First-principles data

Calculations on NbV2Rh in P42/mmc with r2SCAN meta-GGA yield an average Nb Bader charge of 0.64 e, an average V Bader charge of 0.65 e and an average Rh Bader charge of -1.94 e.

Calculations on AgF$_{6}$Pd in P-1 with r2SCAN meta-GGA yield a logarithmic volume derivative of the magnetic moment of 0.14 and a bulk modulus of 34.1 GPa.

With r2SCAN+rVV10, we obtain for cadmium antimonide in Pbca a ratio of bulk modulus to shear modulus of 2.26, a longitudinal wave velocity of 3.41 km/s, a sound velocity v$_{T}$ (shear mode) of 1.80 km/s, a Debye sound velocity v$_{D}$ of 2.01 km/s, a Debye temperature (Θ$_{D}$) of 196 K and a lower limit of lattice thermal conductivity of 0.42 W m⁻¹ K⁻¹. In the lab, CdSb (Pbca) shows a Debye temperature of 180 K (orthorhombic, 80 K).

Calculations on Ti2Ni2Cu in P4/mbm with r2SCAN meta-GGA yield a ρλ product along the least favorable axis of 14.8 ×10⁻¹⁶ Ω m².

Calculations on Mo$_{3}$Ta$_{4}$ in C2/m with r2SCAN meta-GGA yield an interband ε$_{2}$ at 0.5 eV of 60, an interband ε$_{2}$ at 0.75 eV of 42, an interband ε$_{2}$ at 1 eV of 32, an interband ε$_{2}$ at 1.25 eV of 34, an interband ε$_{2}$ at 1.5 eV of 27 and an interband ε$_{2}$ at 2 eV of 23.

With r2SCAN+rVV10, we obtain for Ca2Ag3USe6 in C2/m a zz component of the Ca electric-field-gradient tensor in its principal axis system of 0.96 ×10²¹ V/m², a Ca quadrupolar asymmetry parameter η$_{Q}$ of 0.52, a Ca quadrupolar coupling constant C$_{Q}$ (absolute value) of 0.944 MHz and a highest-frequency Ca NQR line of 0.197 MHz.

With r2SCAN meta-GGA, we obtain for Ga$_{3}$NiRh$_{2}$Sc$_{3}$ in P-62m an elastic stiffness constant C$_{11}$ of 161 GPa, an elastic stiffness constant C$_{12}$ of 125 GPa, an elastic stiffness constant C$_{13}$ of 114 GPa, an elastic stiffness constant C$_{33}$ of 143 GPa and an elastic stiffness constant C$_{44}$ of 65.9 GPa.

Calculations on P-3m1 ZrS2(0001) on P-3m1 CaMg2Bi2(0001), fit 2 with r2SCAN+rVV10 yield a W$_{sep}$ of 0.624 J/m^2, a shortest nearest-neighbour distance across the interface of 2.53 Å and an interface dipole Δ of 1.64 eV.

With r2SCAN meta-GGA, we obtain for O$_{4}$Pr$_{4}$S$_{3}$ in Amm2 (remark: 4f levels left out) a ΔE$_{hull}$ of 15 meV per atom and a ρ of 5.59 g cm⁻³.

Calculations on the (10-17) surface plane of gallium(III) selenide in R-3c with r2SCAN meta-GGA yield a γ$_{surf}$ of 0.1 J/m^2.

Calculations on cubic perovskite CaNbO$_{3}$ with DFT (PBEsol) yield a Poisson's ratio from the Hill-averaged bulk and shear moduli of 0.347, a longitudinal sound velocity v$_{l}$ (polycrystalline) of 7.672 km/s, a transverse acoustic velocity v$_{T}$ in polycrystalline form of 3.717 km/s and a Debye temperature from elastic constants of 534.1 K.

Calculations on YTOS in I4/mmm with DD-RSH-CAM with spin-orbit coupling yield a calculated VBM–CBM gap of 2.6 eV. Experiment gives Y2Ti2O5S2 (I4/mmm) a band gap of 1.9 eV (Ruddlesden-Popper type layered perovskite, tetragonal, powder, UV-vis diffuse reflectance spectroscopy).

Calculations on a Cr$_{3}$Ge/4H-SiC (0001) stack with r2SCAN with HSE06 band edges (remark: this method failed its lab check) yield an electron barrier height of 1.05 eV and a hole barrier height of 2.08 eV.

With HSE06 hybrid DFT, we obtain for an indium antisite on the copper site (InCu) in Cu$_{3}$GaIn$_{2}$Se$_{6}$ in C2 (site 2b at 0 0.25 0.5) (remark: further charges may be stable) a (2+/+) double donor level above the valence band of 0.92 eV, a (2+/+) double donor level below the conduction band of 0.03 eV, a (+/0) donor level above the valence band of 0.95 eV and a (+/0) donor level below the conduction band of 0.00 eV.

With r2SCAN meta-GGA, we obtain for Cd$_{2}$F$_{8}$HgSr in Pmmm a zz component of the Sr electric-field-gradient tensor in its principal axis system of -2.21 ×10²¹ V/m², a Sr quadrupolar asymmetry parameter η$_{Q}$ of 0.18, a Sr quadrupolar coupling constant C$_{Q}$ (absolute value) of 16.3 MHz, a highest-frequency Sr NQR line of 2.71 MHz, a zz component of the Cd electric-field-gradient tensor in its principal axis system of 1.21 ×10²¹ V/m² and a Cd quadrupolar asymmetry parameter η$_{Q}$ of 0.48.

With r2SCAN and r2SCAN+rVV10, we obtain for gallium(III) telluride in Imm2 a highest linear electro-optical (Pockels) coefficient of 13.1 pm/V, a largest EO figure of merit n³r of 396 pm/V and a maximum n³r/ε with ε along the applied field of 31.3 pm/V.